Crystal & Space group & Method & Result & observed \\
\hline
SiC & P-6m2 & PBEsol on HSE06 bands + spin-orbit coupling & hole mobility within the (001) plane at 300 K 78.45 cm2/V·s; mobility of holes in the c direction at 300 K 33.37 cm2/V·s; 300 K average hole mobility in the plane of the applied strain 78.45 cm2/V·s; mobility of holes along the normal to the strained plane at T = 300 K 33.37 cm2/V·s & SiC (4H, P63mc): hole mobility 120 cm²/(V s) (in the basal plane, 298 K), hole mobility 115 cm²/(V s) (along c, 298 K, light doping, 1e14 cm-3); SiC (6-layer polytype, P63mc): hole mobility 90 cm²/(V s) (300 K, handbook's upper value for pure samples) \\
ZrHf2CN2 & P-3m1 & PBEsol & heat of formation -1.64 eV atom⁻¹ & - \\
Mo3Fe2O12 & Pm & PBE+U & magnetic moment 0.00 μB per atom & - \\
FeCuY2O6 & P2_1/c & r²SCAN+U & magnetic moment 0.30 μB per atom & - \\
BiLi3 & R3m & r2SCAN & magnetic moment 0.00 μB per atom & - \\
AlRuWTi & F-43m & PBEsol & B_0 211 GPa & - \\
MoRu & R-3m & PBEsol & mean density of states in a window of roughly ±0.2 eV centred on E_F 0.995 states/eV per atom; average v_F 5.703 10⁵ m/s; direction-averaged ω_p 8.741 eV; Drude plasma frequency for light polarized in the basal plane 9.269 eV; Drude ħω_p (c-axis component) 7.574 eV; ρ_0λ averaged over transport directions 4.668 10⁻¹⁶ Ω m² & - \\
TaHf2C2N & P-3m1 & r2SCAN & lowest ω_opt(Γ) (< 0 if imaginary) 101.2 cm^-1 & - \\